Compound, Space group, Case, experiment, Theory, Remark, Result
Ba2RuNbO6, "I41/amd, no. 141", "double counting: following, bands: r2scan, kelvin: 600", -, r2SCAN+DMFT at 600 K, -, "magnetic ions' share of the states at the poorer edge of the gap by DMFT, taken as 0 if there is no gap or a wide band sets it 0.00 %"
Cu2MnSnTe2S2, "C2, no. 5", -, -, r²SCAN, -, field gradient Vzz (Cu) -2.21 ×10²¹ V/m²; field gradient's asymmetry (Cu) 0.52; quadrupole coupling size (Cu) 11.7 MHz; highest NQR line (Cu) 6.13 MHz; field gradient Vzz (Mn) -2.98 ×10²¹ V/m²; field gradient's asymmetry (Mn) 0.69
ScNi3H, "Pm-3m, no. 221", -, -, r²SCAN, -, shear modulus 78 GPa; Young's modulus 202 GPa
SnTeSe4, "C2/m, no. 12", at 600 K, -, r2SCAN+rVV10, -, median speed (heat carriers along the best direction) 1.8 km/s; median lifetime (heat carriers along the best direction) 6.7 ps
C14H15ClO2S, "P-1, no. 2", -, -, r2SCAN+rVV10, -, energy above hull 193 meV/atom; cohesive energy 4.79 eV/atom; density 1.53 g/cm³
Eu2HFCl2, "P21/m, no. 11", 2 + 2 superlattice, -, r²SCAN, -, magnetic moment 2.3 μB per atom
alpha-Fe, -, "(110) face, 11.8 Å film", work function 5.12 eV ((110) face), GGA-PBEsol, -, work function 4.9 eV
glassy 73.9ZrO2–17.4HfO2–8.7Y2O3 (mol%), -, -, -, r2SCAN+rVV10, a learned potential made the glass, Cahill-Pohl minimum thermal conductivity at 300 K 1.0 W/(m K); Cahill-Pohl minimum thermal conductivity at high temperature 1.2 W/(m K); longitudinal speed of sound 5.56 km/s; transverse speed of sound 2.96 km/s
C14H15N3O, P21, -, -, HSE06, -, calculated band gap 4.4 eV
TaTiWMo5, I4mm, -, -, PET-OMat-S (machine-learned potential), -, elastic constant C44 66.48 GPa; Poisson's ratio (Hill average) 0.344; longitudinal speed of sound in a polycrystal 5.410 km/s; transverse speed of sound in a polycrystal 2.639 km/s; elastic Debye temperature 349.8 K
rocksalt PbS, -, -, "highest zone-centre phonon 65.04 cm⁻¹ (300 K, zone-centre TO phonon)", rev-vdW-DF2, without LO-TO splitting, highest zone-center phonon 53 cm⁻¹
Cm2O2Se, "P-3m1, no. 164", -, -, r²SCAN, -, "electrons per atom (filled shells, Se 4p) 4.6; band centre from the valence band top (filled shells, Se 4p) -1.77 eV"
Li4HfPtO6, "C2, no. 5", -, -, DD-RSH-CAM, -, calculated band gap 5.7 eV
4H-SiC, -, B_C–Mg_Si complex, -, HSE06, B_C–Mg_Si can rearrange into a lower defect, binding energy (positive if they attract) (Fermi level at mid-gap) 0.02 eV; binding energy (positive if they attract) (Fermi level at the conduction band's bottom) -1.76 eV; binding energy (positive if they attract) (between neutral defects) 1.38 eV
Zr8Co2Rh, "C2/m, no. 12", -, -, r²SCAN, -, reflectance (450 nm) 54 %; reflectance (550 nm) 54 %; reflectance (633 nm) 56 %; reflectance (650 nm) 57 %
TaMoS4, Cm, -, -, r2SCAN+rVV10, -, elastic constant (C11) 49.9 GPa; elastic constant (C12) 10.2 GPa; elastic constant (C13) 12.7 GPa; elastic constant (C22) 225 GPa; elastic constant (C23) 52.3 GPa; elastic constant (C33) 214 GPa